Calculated properties

Al$_{2}$In$_{3}$Sb$_{2}$As$_{3}$ (Imm2, orthorhombic), +3% biaxial strain in the (010) plane by PET-OMat-S (machine-learned potential) → volume 30.8 Å^3/atom
caesium hexafluorotitanate (Fm$\bar{3}$m, cubic) by HSE06 → volume 21.3 Å^3/atom [measured: Cs2TiF6 (P-3m1): volume = 18.59 Å³/atom (295 K, diffraction)]
Ti$_{2}$Hf$_{2}$SSe$_{7}$ (P3m1, trigonal), +1% biaxial strain in the (0001) plane by rVV10 → volume 24.1 Å^3/atom
Bi$_{2}$Sr$_{2}$O$_{2}$Se$_{3}$ (C2/m, monoclinic), -3% biaxial strain in the (001) plane by HSE06 → volume 23.8 Å^3/atom [measured: unstrained Bi2Sr2O2Se3 (P21/c): volume = 24.33 Å³/atom (295 K, diffraction)]
NbTa$_{2}$Ti (Fm$\bar{3}$m, cubic) by r2SCAN → volume 17.9 Å^3/atom
Pd$_{2}$K$_{3}$RbAs$_{2}$ (Pm, monoclinic) by r²SCAN+rVV10 → volume 27.9 Å^3/atom
Co$_{4}$NbLu (F$\bar{4}$3m, cubic) by PBEsol → volume 12.9 Å^3/atom
GaCu$_{2}$AgTe$_{4}$ (I$\bar{4}$2m, tetragonal), +2% biaxial strain in the (001) plane by MACE-MPA-0 (machine-learned potential) → volume 29.0 Å^3/atom
Ta$_{4}$C$_{3}$ (R3m, rhombohedral) by r²SCAN+rVV10 → volume 12.2 Å^3/atom
ZrHf$_{3}$O$_{8}$ (Cm, monoclinic) by r2SCAN → volume 9.9 Å^3/atom
IrCaTeO$_{6}$ (P$\bar{3}$1c, trigonal) by r2SCAN → volume 13.1 Å^3/atom
copper(II) oxide (Fm$\bar{3}$m, cubic) by rVV10 → volume 9.7 Å^3/atom [measured: CuO (C2/c): volume = 10.13 Å³/atom (diffraction)]
Ga$_{3}$ZnMg$_{2}$ (Fmmm, orthorhombic) by r2SCAN → volume 17.9 Å^3/atom
Fe$_{2}$La$_{2}$SiGe$_{3}$ (P$\bar{1}$, triclinic) by PBEsol → volume 18.5 Å^3/atom
YbRuO3 (Pnma) by SevenNet-0 (machine-learned potential) → volume 11.3 Å^3/atom
Ga$_{5}$In$_{2}$Sb$_{7}$ (I$\bar{4}$m2, tetragonal) by r2SCAN → volume 30.6 Å^3/atom
AlGa$_{3}$P$_{4}$ (Cm, monoclinic) by r2SCAN → volume 20.3 Å^3/atom
Sc$_{4}$Sr$_{3}$O$_{9}$ (R3, rhombohedral) by HSEsol → volume 13.3 Å^3/atom
TiInCoSe$_{3}$ (P2$_{1}$/m, monoclinic) by r2SCAN → volume 22.9 Å^3/atom
AlZn$_{4}$Au$_{3}$Ba$_{2}$ (P$\bar{4}$m2, tetragonal) by r2SCAN → volume 22.5 Å^3/atom
GaIn$_{3}$Se$_{2}$S$_{2}$ (Cm, monoclinic) by HSE06+D3 (remark: doubtful: it relaxed to a cell whose proportions differ from the given one's by over 8%) → volume 26.1 Å^3/atom
In$_{2}$CuSe$_{4}$ (C2/m, monoclinic) by r²SCAN+rVV10 → volume 23.5 Å^3/atom
CdMgSSe (Pmm2, orthorhombic) by PET-OMAD-S (machine-learned potential) → volume 25.3 Å^3/atom
Zr3NbO8 (P-43m) by SCAN → volume 11.0 Å^3/atom
alpha-elemental nitrogen (Pa$\bar{3}$, cubic) by r²SCAN+rVV10 → volume 20.5 Å^3/atom
BaSr2Cd3O6 (C2) by r2SCAN → volume 18.2 Å^3/atom
SnPbLi$_{2}$S$_{2}$Se$_{2}$ (P2, monoclinic), +0.75% biaxial strain in the (001) plane by PBEsol → volume 23.3 Å^3/atom
WBr3Cl (P-1) by r²SCAN+U+rVV10 → volume 28.2 Å^3/atom
CN (Pnnm, orthorhombic), +0.5% uniaxial strain along [010] by MACE-MPA-0+D3(BJ) (machine-learned potential) → volume 6.2 Å^3/atom
SnIn$_{2}$Ag (P$\bar{3}$m1, trigonal) by r2SCAN → volume 25.8 Å^3/atom
Ag$_{2}$TiHf (P4mm, tetragonal) by r2SCAN → volume 18.2 Å^3/atom
AlGa3NAs3 (Pm) by MACE-MPA-0 (machine-learned potential) → volume 20.1 Å^3/atom